DFT-r2SCAN run on PtInGe [No. 12] finished: cell volume per atom = 19.0 Å^3/atom
DFT-PBEsol run on Mn3Ge [No. 221], -1.5% uniaxial strain along [001] finished: cell volume per atom = 11.6 Å^3/atom
DFT-r2SCAN run on Pd7InSe2 [No. 139] finished: cell volume per atom = 16.9 Å^3/atom
DFT-r2SCAN run on PtZn4 [Cm] finished: cell volume per atom = 14.6 Å^3/atom
SevenNet-l3i5 (machine-learned potential) run on Co3PtCu3 [No. 160] finished: cell volume per atom = 12.3 Å^3/atom
r2SCAN+U run on Mo2P4O15 [P21] finished: cell volume per atom = 13.8 Å^3/atom
DFT-r2SCAN run on Zr3Fe8Al [No. 156] finished: cell volume per atom = 14.4 Å^3/atom
AM05+U run on CdPbS2 [R3m] finished: cell volume per atom = 29.4 Å^3/atom
vdW-DF run on Cu2MgSiO4 [No. 12] finished: cell volume per atom = 10.9 Å^3/atom
MACE-MPA-0 (machine-learned potential) run on ZrGeO4 (zirconium germanate) [No. 65], at 4 GPa finished: cell volume per atom = 11.3 Å^3/atom [expt.: ZrGeO4 (I41/a) at ambient pressure: volume = 10.41 Å³/atom (diffraction)]
DFT-PBEsol run on MnCo4Cd2In [No. 47] finished: cell volume per atom = 13.6 Å^3/atom
DFT (LDA) run on Mo26Sb [No. 229] finished: cell volume per atom = 15.2 Å^3/atom
r2SCAN+rVV10 run on CsAgBi2O4 [C2/m] finished: cell volume per atom = 21.2 Å^3/atom
DFT-r2SCAN run on Cd4S3Te [No. 8] finished: cell volume per atom = 27.6 Å^3/atom
SevenNet-0 (machine-learned potential) run on NbAgCu4 [No. 216] finished: cell volume per atom = 13.8 Å^3/atom
r2SCAN+rVV10 run on Gd6RhCl10 [No. 2] finished: cell volume per atom = 27.9 Å^3/atom
DFT-r2SCAN run on YAlGeO5 [Pbam], +3% biaxial strain in the (010) plane finished: cell volume per atom = 11.0 Å^3/atom
DFT-HSE06 run on CsV2S2O [No. 123] finished: cell volume per atom = 20.0 Å^3/atom
r2SCAN+rVV10 run on C15H15NO4S [P-1] finished: cell volume per atom = 9.5 Å^3/atom
DFT (LDA) run on Rb2Zn2OSe2 [No. 12], -2% uniaxial strain along [100] finished: cell volume per atom = 22.2 Å^3/atom
DFT-r2SCAN run on RbK3Cd2Sn2 [No. 6] finished: cell volume per atom = 38.9 Å^3/atom
rev-vdW-DF2 run on HfSeH2 [No. 160], -2.25% biaxial strain in the (0001) plane finished: cell volume per atom = 11.3 Å^3/atom
r2SCAN+U run on kieserite-type CoSO4·H2O finished: cell volume per atom = 9.8 Å^3/atom [expt.: volume = 9.86 Å³/atom (diffraction)]
DFT-r2SCAN run on Y2Co3Si [P63/mmc] finished: cell volume per atom = 16.0 Å^3/atom
DFT-r2SCAN run on MgPbSSe [No. 12] finished: cell volume per atom = 23.4 Å^3/atom
DFT-r2SCAN run on K3ScGe2O7 [No. 194] finished: cell volume per atom = 15.9 Å^3/atom
DFT-r2SCAN run on Ca4SnP [P4/mmm] finished: cell volume per atom = 30.9 Å^3/atom
DFT-r2SCAN run on BeGeN2 [Pna21] finished: cell volume per atom = 9.2 Å^3/atom
SCAN run on InAl2P2Sb [I-4m2], at 2 GPa finished: cell volume per atom = 24.2 Å^3/atom
DFT-r2SCAN run on WO3 [Pnma] finished: cell volume per atom = 13.0 Å^3/atom [expt.: WO3 (P21/c): volume = 13.24 Å³/atom (diffraction)]
PBEsol+D3(BJ) run on I3F [No. 36] finished: cell volume per atom = 32.3 Å^3/atom
DFT-r2SCAN run on Rb2Pt [No. 225] finished: cell volume per atom = 40.5 Å^3/atom